{"compound": "Hf2RuSi2", "space_group": "C2/m", "system": "manganese-on-ruthenium substitution (Mn_Ru), 1 out of 6", "method": "HSE06", "substitution energy [eV]": 2.67}
{"compound": "Br6LiMoTl", "space_group": "P-3", "method": "r2SCAN+U+rVV10 shifted to the HSE06 gap", "RI (long-wavelength limit)": 2.52, "optical dielectric constant": 6.36, "refractive index at a wavelength of 589 nm": 2.30, "long-wavelength refractive-index anisotropy": 0.154, "optical anisotropy Δn (589 nm)": 0.358, "direct absorption onset at α = 1 μm⁻¹ [eV]": 0.94}
{"compound": "AuLaSn2", "space_group": "Immm", "method": "r2SCAN", "imaginary part of the dielectric constant due to interband transitions at 0.5 eV": 75, "imaginary part of the dielectric constant due to interband transitions at 0.75 eV": 48, "imaginary part of the dielectric constant due to interband transitions at 1 eV": 38, "imaginary part of the dielectric constant due to interband transitions at 1.25 eV": 29, "imaginary part of the dielectric constant due to interband transitions at 1.5 eV": 22, "imaginary part of the dielectric constant due to interband transitions at 2 eV": 20}
{"compound": "CoCuHfZr", "space_group": "Amm2", "method": "r2SCAN", "volume dependence of the magnetic moment, ∂ln m/∂ln V": 3.03, "bulk modulus (K) [GPa]": 135}
{"compound": "B4Cr3Mo", "space_group": "Imm2", "method": "r2SCAN", "NN B–B separation [Å]": 1.80, "shortest Cr–B distance [Å]": 2.18, "shortest Mo–B distance [Å]": 2.25}
{"compound": "rutile GeO2", "method": "r2SCANh", "net magnetic moment μ [μB per atom]": 0.00}
{"compound": "PtRh2Ru7", "space_group": "P-6m2", "method": "LDA", "remark": "doubtful: it includes the strain energy of another functional's geometry", "E_form [eV/atom]": 0.02}
{"compound": "InIr2Sr2", "space_group": "C2/c", "method": "r2SCAN", "lightness (L*)": 74, "a* (CIELAB colour)": -1, "b* value": 2, "chroma (C*ab)": 2}
{"compound": "LiMnP2S6", "space_group": "C2", "method": "r2SCAN+rVV10", "mean Bader charge on lithium atoms [e]": 0.90, "mean Bader charge on manganese atoms [e]": 1.32, "mean Bader charge on phosphorus atoms [e]": 1.29, "mean Bader charge on sulfur atoms [e]": -0.80}
{"compound": "Ag5CuPt3 (001) surface", "space_group": "Cmcm", "method": "r2SCAN+rVV10", "electron work function [eV]": 4.89}
{"compound": "PtSeSn", "space_group": "Pca21", "method": "CAM-B3LYP", "computed lowest direct bandgap [eV]": 3.052}
{"compound": "CaPb4Te5", "space_group": "C2/m", "method": "DD-RSH-CAM with spin-orbit coupling", "computed DD-RSH-CAM minimum direct gap minus fundamental gap [eV]": 0.03}
{"compound": "O3PdSr2", "space_group": "Pmm2", "method": "r2SCAN+rVV10", "atomic volume [Å^3/atom]": 15.0, "measured": "O3PdSr2 (Immm): volume 15.10 Å³/atom (diffraction)"}
{"compound": "LaBrClF", "space_group": "R3m", "method": "r2SCAN+rVV10", "E above hull [meV atom⁻¹]": 25, "cohesive energy [eV/atom]": 5.21, "crystallographic density Dx [g/cm^3]": 4.48}
{"compound": "Hf2Ir3Sc", "space_group": "P4/mmm", "method": "r2SCAN", "partial DOS of Sc 3d states at EF per eV and Sc atom": 0.29, "partial DOS of Hf 5d states at EF per eV and Hf atom": 0.68, "partial DOS of Ir 5d states at EF per eV and Ir atom": 0.35}
{"compound": "ClF5Na", "space_group": "Cmcm", "method": "r2SCAN", "spectral width of the indefinite-permittivity range [eV]": 2.37, "mean interband ε″ (800–2500 nm)": 0.00}